Calculations on LaPdAsO (space group P4/nmm) with DFT (r2SCAN) (remark: metallic, and in good metals electrons carry most of the heat) yield a Pugh's ratio B/G of 2.29, a longitudinal acoustic velocity of 4.38 km s⁻¹, a shear sound velocity of 2.30 km s⁻¹, an average sound velocity of 2.58 km s⁻¹, a Debye temperature (ΘD) of 289 K and a theoretical minimum κL of 0.71 W m⁻¹ K⁻¹.
Calculations on orthorhombic Cs₅SiP₃ (space group Pnma) with r²SCAN+rVV10 yield a Pugh's ratio B/G of 2.21, a longitudinal acoustic velocity of 2.74 km s⁻¹, a shear sound velocity of 1.45 km s⁻¹, an average sound velocity of 1.62 km s⁻¹, a Debye temperature (ΘD) of 147 K and a theoretical minimum κL of 0.29 W m⁻¹ K⁻¹.
With DFT (r2SCAN), we obtain for monoclinic Pd₆AuSn (space group C2/m) (remark: metallic, and in good metals electrons carry most of the heat) a Pugh's ratio B/G of 4.47, a longitudinal acoustic velocity of 4.22 km s⁻¹, a shear sound velocity of 1.75 km s⁻¹, an average sound velocity of 1.98 km s⁻¹, a Debye temperature (ΘD) of 235 K and a theoretical minimum κL of 0.68 W m⁻¹ K⁻¹.
Calculations on tetragonal Sr₂CaSnO (space group P4/mmm) with r²SCAN+rVV10 (remark: metallic, and in good metals electrons carry most of the heat) yield a Pugh's ratio B/G of 1.22, a longitudinal acoustic velocity of 4.95 km s⁻¹, a shear sound velocity of 3.10 km s⁻¹, an average sound velocity of 3.41 km s⁻¹, a Debye temperature (ΘD) of 346 K and a theoretical minimum κL of 0.72 W m⁻¹ K⁻¹.
Calculations on rhombohedral Cs₂LiCr₃F₁₂ (space group R3̄m) with r²SCAN+U yield a Pugh's ratio B/G of 1.78, a longitudinal acoustic velocity of 4.67 km s⁻¹, a shear sound velocity of 2.64 km s⁻¹, an average sound velocity of 2.94 km s⁻¹, a Debye temperature (ΘD) of 355 K and a theoretical minimum κL of 0.91 W m⁻¹ K⁻¹.
Calculations on tetragonal SrPtZnSi₂ (space group I4̄m2) with DFT (r2SCAN) (remark: metallic, and in good metals electrons carry most of the heat) yield a Pugh's ratio B/G of 1.82, a longitudinal acoustic velocity of 4.89 km s⁻¹, a shear sound velocity of 2.75 km s⁻¹, an average sound velocity of 3.07 km s⁻¹, a Debye temperature (ΘD) of 346 K and a theoretical minimum κL of 0.83 W m⁻¹ K⁻¹.
With DFT (r2SCAN), we obtain for Mg3Pt12Al (space group P4/mmm) (remark: metallic, and in good metals electrons carry most of the heat) a Pugh's ratio B/G of 2.43, a longitudinal acoustic velocity of 4.45 km s⁻¹, a shear sound velocity of 2.30 km s⁻¹, an average sound velocity of 2.57 km s⁻¹, a Debye temperature (ΘD) of 310 K and a theoretical minimum κL of 0.83 W m⁻¹ K⁻¹.
With DFT (r2SCAN), we obtain for Cu2GaAl2 (space group Pmmn) (remark: metallic, and in good metals electrons carry most of the heat) a Pugh's ratio B/G of 1.71, a longitudinal acoustic velocity of 5.90 km s⁻¹, a shear sound velocity of 3.38 km s⁻¹, an average sound velocity of 3.76 km s⁻¹, a Debye temperature (ΘD) of 458 K and a theoretical minimum κL of 1.2 W m⁻¹ K⁻¹.
Calculations on Mg8Rh2In (space group C2/m) with DFT (r2SCAN) (remark: metallic, and in good metals electrons carry most of the heat) yield a Pugh's ratio B/G of 2.82, a longitudinal acoustic velocity of 4.03 km s⁻¹, a shear sound velocity of 1.98 km s⁻¹, an average sound velocity of 2.22 km s⁻¹, a Debye temperature (ΘD) of 241 K and a theoretical minimum κL of 0.59 W m⁻¹ K⁻¹.
With r²SCAN+rVV10, we obtain for monoclinic Y₃NTe₃ (space group P2₁/c) a Pugh's ratio B/G of 2.30, a longitudinal acoustic velocity of 3.93 km s⁻¹, a shear sound velocity of 2.06 km s⁻¹, an average sound velocity of 2.30 km s⁻¹, a Debye temperature (ΘD) of 226 K and a theoretical minimum κL of 0.48 W m⁻¹ K⁻¹.
Calculations on AgMn2GeTe4 (space group I-42m) with r²SCAN+rVV10 yield a Pugh's ratio B/G of 3.98, a longitudinal acoustic velocity of 3.25 km s⁻¹, a shear sound velocity of 1.41 km s⁻¹, an average sound velocity of 1.59 km s⁻¹, a Debye temperature (ΘD) of 150 K and a theoretical minimum κL of 0.34 W m⁻¹ K⁻¹.
With r²SCAN+rVV10, we obtain for C7H9AgF4O4S2 (space group P-1) a Pugh's ratio B/G of 2.91, a longitudinal acoustic velocity of 3.26 km s⁻¹, a shear sound velocity of 1.58 km s⁻¹, an average sound velocity of 1.78 km s⁻¹, a Debye temperature (ΘD) of 241 K and a theoretical minimum κL of 0.74 W m⁻¹ K⁻¹.
Calculations on TaW4Mo3 (space group Pmmm) with DFT (r2SCAN) (remark: metallic, and in good metals electrons carry most of the heat) yield a Pugh's ratio B/G of 2.12, a longitudinal acoustic velocity of 5.49 km s⁻¹, a shear sound velocity of 2.95 km s⁻¹, an average sound velocity of 3.30 km s⁻¹, a Debye temperature (ΘD) of 389 K and a theoretical minimum κL of 1.0 W m⁻¹ K⁻¹.
Calculations on hexagonal Y₃AgSiS₇ (space group P6₃) with DFT (r2SCAN) yield a Pugh's ratio B/G of 2.05, a longitudinal acoustic velocity of 5.33 km s⁻¹, a shear sound velocity of 2.90 km s⁻¹, an average sound velocity of 3.24 km s⁻¹, a Debye temperature (ΘD) of 351 K and a theoretical minimum κL of 0.82 W m⁻¹ K⁻¹.
Calculations on tetragonal TaWMo (space group I4mm) with DFT (r2SCAN) (remark: metallic, and in good metals electrons carry most of the heat) yield a Pugh's ratio B/G of 2.14, a longitudinal acoustic velocity of 5.28 km s⁻¹, a shear sound velocity of 2.83 km s⁻¹, an average sound velocity of 3.16 km s⁻¹, a Debye temperature (ΘD) of 371 K and a theoretical minimum κL of 0.94 W m⁻¹ K⁻¹.
With DFT (r2SCAN), we obtain for tetragonal Ta₃Fe (space group P4/mmm) (remark: metallic, and in good metals electrons carry most of the heat) a Pugh's ratio B/G of 2.76, a longitudinal acoustic velocity of 4.44 km s⁻¹, a shear sound velocity of 2.19 km s⁻¹, an average sound velocity of 2.46 km s⁻¹, a Debye temperature (ΘD) of 289 K and a theoretical minimum κL of 0.76 W m⁻¹ K⁻¹.
Calculations on trigonal BaSrMg₂Sn₂ (space group P3̄m1) with DFT (r2SCAN) (remark: metallic, and in good metals electrons carry most of the heat) yield a Pugh's ratio B/G of 1.38, a longitudinal acoustic velocity of 3.65 km s⁻¹, a shear sound velocity of 2.22 km s⁻¹, an average sound velocity of 2.45 km s⁻¹, a Debye temperature (ΘD) of 229 K and a theoretical minimum κL of 0.44 W m⁻¹ K⁻¹.
With DFT (r2SCAN), we obtain for monoclinic BaSiO₃ (space group C2/c) a Pugh's ratio B/G of 2.04, a longitudinal acoustic velocity of 5.24 km s⁻¹, a shear sound velocity of 2.85 km s⁻¹, an average sound velocity of 3.18 km s⁻¹, a Debye temperature (ΘD) of 367 K and a theoretical minimum κL of 0.92 W m⁻¹ K⁻¹.
With r²SCAN+rVV10, we obtain for rhombohedral B₃N₃H₃F₃ (space group R3̄c) a Pugh's ratio B/G of 2.34, a longitudinal acoustic velocity of 3.87 km s⁻¹, a shear sound velocity of 2.02 km s⁻¹, an average sound velocity of 2.26 km s⁻¹, a Debye temperature (ΘD) of 312 K and a theoretical minimum κL of 0.95 W m⁻¹ K⁻¹.
With DFT (r2SCAN), we obtain for monoclinic Ta₆S (space group C2/c) (remark: metallic, and in good metals electrons carry most of the heat) a Pugh's ratio B/G of 2.49, a longitudinal acoustic velocity of 4.55 km s⁻¹, a shear sound velocity of 2.33 km s⁻¹, an average sound velocity of 2.61 km s⁻¹, a Debye temperature (ΘD) of 299 K and a theoretical minimum κL of 0.76 W m⁻¹ K⁻¹.
With DFT (r2SCAN), we obtain for rhombohedral K₃B₆O₁₀Cl (space group R3m) a Pugh's ratio B/G of 1.54, a longitudinal acoustic velocity of 6.62 km s⁻¹, a shear sound velocity of 3.90 km s⁻¹, an average sound velocity of 4.33 km s⁻¹, a Debye temperature (ΘD) of 548 K and a theoretical minimum κL of 1.5 W m⁻¹ K⁻¹.
Calculations on monoclinic Hf₄InN (space group P2/m) with DFT (r2SCAN) (remark: metallic, and in good metals electrons carry most of the heat) yield a Pugh's ratio B/G of 2.13, a longitudinal acoustic velocity of 4.23 km s⁻¹, a shear sound velocity of 2.28 km s⁻¹, an average sound velocity of 2.54 km s⁻¹, a Debye temperature (ΘD) of 285 K and a theoretical minimum κL of 0.69 W m⁻¹ K⁻¹.
With DFT (r2SCAN), we obtain for Y2Ga3Al3 (space group R-3m) (remark: metallic, and in good metals electrons carry most of the heat) a Pugh's ratio B/G of 1.63, a longitudinal acoustic velocity of 5.11 km s⁻¹, a shear sound velocity of 2.97 km s⁻¹, an average sound velocity of 3.30 km s⁻¹, a Debye temperature (ΘD) of 366 K and a theoretical minimum κL of 0.86 W m⁻¹ K⁻¹.
Calculations on tetragonal BaPb₂IF₅ (space group P4/nmm) with DFT (r2SCAN) yield a Pugh's ratio B/G of 2.42, a longitudinal acoustic velocity of 2.95 km s⁻¹, a shear sound velocity of 1.52 km s⁻¹, an average sound velocity of 1.70 km s⁻¹, a Debye temperature (ΘD) of 186 K and a theoretical minimum κL of 0.45 W m⁻¹ K⁻¹.
As measured, BaMoO4 (I41/a) has a Debye temperature of 295 K (calorimetric, relaxation calorimetry at very low temperatures). Calculations on BaMoO4 (space group P21/m) with DFT (r2SCAN) yield a Pugh's ratio B/G of 2.52, a longitudinal acoustic velocity of 3.41 km s⁻¹, a shear sound velocity of 1.74 km s⁻¹, an average sound velocity of 1.95 km s⁻¹, a Debye temperature (ΘD) of 225 K and a theoretical minimum κL of 0.58 W m⁻¹ K⁻¹.
With DFT (r2SCAN), we obtain for cubic Cs₂MnFe(CN)₆ (space group Fm3̄m) a Pugh's ratio B/G of 3.89, a longitudinal acoustic velocity of 4.89 km s⁻¹, a shear sound velocity of 2.14 km s⁻¹, an average sound velocity of 2.42 km s⁻¹, a Debye temperature (ΘD) of 275 K and a theoretical minimum κL of 0.74 W m⁻¹ K⁻¹.
Calculations on hexagonal Ba₇Br₂Cl₁₂ (space group P6̄) with r²SCAN+rVV10 yield a Pugh's ratio B/G of 2.68, a longitudinal acoustic velocity of 3.60 km s⁻¹, a shear sound velocity of 1.79 km s⁻¹, an average sound velocity of 2.01 km s⁻¹, a Debye temperature (ΘD) of 193 K and a theoretical minimum κL of 0.41 W m⁻¹ K⁻¹.
With r²SCAN+U, we obtain for CuNi2O4 (space group Fd-3m) (remark: metallic, and in good metals electrons carry most of the heat) a Pugh's ratio B/G of 5.83, a longitudinal acoustic velocity of 6.20 km s⁻¹, a shear sound velocity of 2.32 km s⁻¹, an average sound velocity of 2.63 km s⁻¹, a Debye temperature (ΘD) of 367 K and a theoretical minimum κL of 1.3 W m⁻¹ K⁻¹.
Calculations on monoclinic TaVO₄ (space group C2/m) with r²SCAN+U yield a Pugh's ratio B/G of 2.84, a longitudinal acoustic velocity of 6.58 km s⁻¹, a shear sound velocity of 3.22 km s⁻¹, an average sound velocity of 3.62 km s⁻¹, a Debye temperature (ΘD) of 461 K and a theoretical minimum κL of 1.3 W m⁻¹ K⁻¹.
Calculations on tetragonal Ca₂Pd₃CuSi₄ (space group P4̄m2) with DFT (r2SCAN) (remark: metallic, and in good metals electrons carry most of the heat) yield a Pugh's ratio B/G of 2.97, a longitudinal acoustic velocity of 5.36 km s⁻¹, a shear sound velocity of 2.58 km s⁻¹, an average sound velocity of 2.90 km s⁻¹, a Debye temperature (ΘD) of 335 K and a theoretical minimum κL of 0.88 W m⁻¹ K⁻¹.
With DFT (r2SCAN), we obtain for orthorhombic V₂Co₃Ga (space group Cmmm) (remark: metallic, and in good metals electrons carry most of the heat) a Pugh's ratio B/G of 1.80, a longitudinal acoustic velocity of 6.50 km s⁻¹, a shear sound velocity of 3.68 km s⁻¹, an average sound velocity of 4.09 km s⁻¹, a Debye temperature (ΘD) of 532 K and a theoretical minimum κL of 1.5 W m⁻¹ K⁻¹.
Calculations on trigonal YCu₂AgP₂ (space group P3̄m1) with DFT (r2SCAN) (remark: metallic, and in good metals electrons carry most of the heat) yield a Pugh's ratio B/G of 2.32, a longitudinal acoustic velocity of 4.95 km s⁻¹, a shear sound velocity of 2.59 km s⁻¹, an average sound velocity of 2.90 km s⁻¹, a Debye temperature (ΘD) of 339 K and a theoretical minimum κL of 0.87 W m⁻¹ K⁻¹.